HSE06 run on SrAg2(CO3)2 (P-3) finished: computed bandgap = 4.01 eV
HSE06 run on RuNi (P3m1), (11-20) facet, 5.2 Å thick finished: computed bandgap = 0.00 eV
HSE06 run on BaAg2GeSe3S (P1) finished: computed bandgap = 1.13 eV
HSE06 run on Cs4CdAs14 (P2_1/c) finished: computed bandgap = 2.38 eV
r2SCAN+rVV10 run on Sr3GeCl2 (Immm) finished: computed bandgap = 0.07 eV
HSE06 run on C28H24O4 (P-1) finished: computed bandgap = 3.08 eV
HSE06 run on MgCo3MnO8 (C2) finished: computed bandgap = 2.47 eV
HSE06 run on Rb3BiNp2O9 (P-3m1) finished: computed bandgap = 2.68 eV
r²SCAN run on CuAuS3 (C2/c) finished: computed bandgap = 0.00 eV
LDA run on ordered Hf0.25Ti0.75O2 (Cm), +2% (100) biaxial strain, out-of-plane dimension fixed finished: computed bandgap = 2.22 eV
PBEsol run on ordered Sc0.25In0.25Ga0.5N (P3m1), P = 4.5 GPa finished: computed bandgap = 1.18 eV
HSE06 run on Mg7Al22O40 (Cm) finished: computed bandgap = 5.60 eV
HSE06 run on NiCu (Pm-3m) finished: computed bandgap = 0.00 eV
HSE06 run on FeMg6Ge2 (P-62m), ε_biax = -4.5% in the (11-20) plane finished: computed bandgap = 0.00 eV
r2SCAN+rVV10 run on Rb2MgTe2 (Ibam) finished: computed bandgap = 2.78 eV
HSE06 run on ordered Mg0.25Zn0.75S (C2/m), cell parameters taken from MgCd3S4 finished: computed bandgap = 2.07 eV; vs experiment: Mg0.25Zn0.75S (alloy, P63mc): band gap 3.95 eV (film, 300 K, optical transmission)
r²SCAN run on TaGeSi (C2/m) finished: computed bandgap = 0.00 eV; vs experiment: TaGeSi (phase not stated): band gap 0 eV (metallic, no gap)
r2SCAN+rVV10 run on Mg2(CH2O2N)(BO3) (C2) finished: computed bandgap = 5.34 eV
HSE06 run on MoIr (P4/mmm) finished: computed bandgap = 0.00 eV; vs experiment: MoIr (Pmma): band gap 0 eV (a metal, no gap)
HSE06 run on Cs2Sn3Sb2S10 (P2_1/c) finished: computed bandgap = 2.63 eV; vs experiment: Cs2Sn3Sb2S10 (monoclinic): band gap 2.34 eV
HSE06 run on K3Cr(O2)4 (I-42m) finished: computed bandgap = 3.94 eV
AM05 run on CdPbGeO4 (Pmc21), +1.6% biaxial strain in the (100) plane, other dimensions held finished: computed bandgap = 0.00 eV
r2SCAN+D3(BJ)-ATM+SOC run on BaMg2Si2O7 (C2/c), ε_[100] = +1%, uniaxial finished: computed bandgap = 5.50 eV
r²SCAN run on In3AlPSb3 (R3m) finished: computed bandgap = 0.00 eV
r²SCAN run on Tb2Au2Sn (P4/mbm) (remark: 4f levels left out) finished: computed bandgap = 0.00 eV
r2SCAN+U run on Cu2MnPaO6 (P1) finished: computed bandgap = 0.85 eV
HSE06 run on Sr2YCr3O8 (P4/mmm) finished: computed bandgap = 0.00 eV
HSE06 run on NaUI4Br2 (C2) finished: computed bandgap = 1.96 eV
HSE06 run on Mn6Rh5Pd (Cmmm), (010) surface, 12.7 Å film finished: computed bandgap = 0.00 eV
HSE06 run on Cu2SnS3 (Imm2), (010) facet, 17.1 Å thick finished: computed bandgap = 0.72 eV
HSE06 run on CdAlAsTe (P3m1) finished: computed bandgap = 1.07 eV
GW (G₀W₀@r2SCAN) run on Sr3Mn2O7 (I4/mmm) finished: computed bandgap = 2.58 eV